DFT results

Task: estimate the HSE result for Ti on Al's site next to Y on Al's site in wurtzite AlN in P63mc.
Answer: donor level (0/+1) above Ev 3.55 eV, donor level (0/+1) below Ec 2.05 eV, acceptor level (-1/0) above Ev 4.87 eV and acceptor level (-1/0) below Ec 0.73 eV

Q: What does r2SCAN+rVV10 give for trigonal FeMoTe₂ in P3m1?
A: The magnetic moment per atom is 0.0 μB per atom.

Q: What does r2SCAN+U+rVV10 give for C5H11MnNO6 in Cc?
A: The antiferromagnetic ordering temperature is 9.3 K, the mean-field ordering temperature is 13 K, the paramagnetic Curie temperature θp is -13 K, the bandwidth of spin-wave excitations is 1.4 meV and the highest magnon speed is 0.77 km/s.
When it is measured, the Néel temperature is 8.5 K (roughly, by magnetometry).

Q: What does HSE give for CaZnGe in P63/mmc?
A: The computed E_gap is 0.0 eV.

Task: estimate the HSE result for orthorhombic Sr₂SnSe₃ in Immm.
Answer: computed direct band gap 1.94 eV, computed SOC-corrected band gap 1.78 eV and computed lowest direct energy gap with spin–orbit effects 1.90 eV

Q: What does PET-OMat-S (machine-learned potential) give for trigonal Hg₃SSeTe in P3m1?
A: The lowest zone-centre optic mode frequency (negative when imaginary) is 16.15 cm^-1.

Q: What does DD-RSH-CAM with spin-orbit coupling give for cubic barium indium niobate in Fm3̄m?
A: The computed difference between the lowest direct and fundamental band gaps (E_dir − Eg) in DD-RSH-CAM is 0.06 eV.

Task: estimate the r2SCAN+U result for monoclinic CaVF₅ in P2₁/c.
Answer: energy above the convex hull 0.0 meV/atom and ρ 3.12 g cm⁻³

Q: What does HSE give for Ba2CaO3 in Immm (on the lattice of Ba2SrO3)?
A: The computed minimum direct band gap is 3.609 eV.

Q: What does r²SCAN give for Yb2Ge in Pnma?
A: The bulk modulus divided by modulus of rigidity is 1.92, the P-wave velocity VP is 2.84 km/s, the transverse sound velocity is 1.57 km/s, the Debye-averaged speed of sound is 1.75 km/s, the Debye temperature TD is 177 K and the minimum lattice contribution to the thermal conductivity is 0.38 W m-1 K-1.

Task: estimate the r²SCAN result for tetragonal CaRu₄B₄ in P4₂/n.
Answer: K0 227 GPa

Task: estimate the r2SCAN+rVV10 result for tetragonal CuAlGeTe₄ in I4̄.
Answer: average Cu vibrational frequency ωav 123 cm^-1, average Al vibrational frequency ωav 280 cm^-1, average Ge vibrational frequency ωav 178 cm^-1 and average Te vibrational frequency ωav 107 cm^-1

Q: What does r2SCAN+rVV10 with HSE06 band edges give for a Cd(0001)/cubic C(111) Schottky contact (remark: this method failed a lab check: a barrier's change between two metals on one substrate)?
A: The n-type Schottky barrier height is 4.03 eV and the p-type Schottky barrier height is 1.28 eV.

Q: What does r2SCAN+SOC give for orthorhombic Ti₂Co₂Sn in Cmmm?
A: The mL(Ti) with spins along the c direction is -0.003 Bohr magnetons, the Ti orbital moment for magnetization along the a axis is 0.000 Bohr magnetons and the Co orbital moment for magnetization along the a axis is 0.038 Bohr magnetons.

Q: What does HSE06+SOC give for ScTaIr2Sb2 in Pmn21?
A: The thermopower S (undoped, T = 600 K) is 4 uV/K and the thermopower S (undoped, T = 900 K) is -17 uV/K.

Q: What does r2SCAN+rVV10 give for hexagonal La₃TiSb₅ in P6₃/mcm?
A: The interband contribution to ε2 at 0.5 eV is 28, the interband contribution to ε2 at 0.75 eV is 25, the interband contribution to ε2 at 1 eV is 17, the interband contribution to ε2 at 1.25 eV is 17, the interband contribution to ε2 at 1.5 eV is 21 and the interband contribution to ε2 at 2 eV is 18.